DFT results

LaCoPtSi2 (P4/nmm), spins ferromagnetic | OFR2 | density of states within about 0.2 eV of the Fermi level: 0.521 states/eV per atom | spin polarisation near the Fermi level: 13.45 % | largest spin moment on one atom: 0.544 μB
Al2HfTa (Cmmm, #65) | r2SCAN | density: 9.817 g/cm³ | mean distance to the nearest neighbour: 2.904 Å | lattice constant a: 5.809 Å | lattice constant b: 8.290 Å | lattice constant c: 2.904 Å | mean distance from the Hf site to its 12 nearest neighbours: 2.913 Å
Co2Si (Fm-3m, #225) | PET-OMat-S (machine-learned potential) | volume: 12 Å³/atom [experiment: Co2Si (Pnma): volume = 10.89 Å³/atom (diffraction)]
Cu11Sb3 (Pm), Pd substituting for Cu (site 6 of 6), 1 in 22 | r2SCAN (remark: doubtful) | substitution energy: -0.7 eV
CaCuAs (P63/mmc), O on As's site | r²SCAN with HSE06 band edges (remark: further charges may be stable) | transition level above valence band (+1/-1): 0.10 eV | transition level below conduction band (+1/-1): 0.42 eV
Ge4Ir6Y (P-6m2, #187) | r2SCAN | states at the Fermi level per eV per atom of its element (Y 4d): 0.19 | states at the Fermi level per eV per atom of its element (Ir 5d): 0.44 | states at the Fermi level per eV per atom of its element (Ge 4s): 0.028 | states at the Fermi level per eV per atom of its element (Ge 4p): 0.095
C5Fe11Mo6 (C2/m, #12) | r2SCAN | elastic constant (C11): 333 GPa | elastic constant (C12): 161 GPa | elastic constant (C13): 147 GPa | elastic constant (C22): 377 GPa | elastic constant (C23): 120 GPa | elastic constant (C33): 333 GPa
Rh3ScY2 (P4/mmm, #123) | r2SCAN | absorption of a small sphere in water (400 to 700 nm): 23 μm²/μm³ | absorption of a small sphere in water (700 to 1350 nm): 6.1 μm²/μm³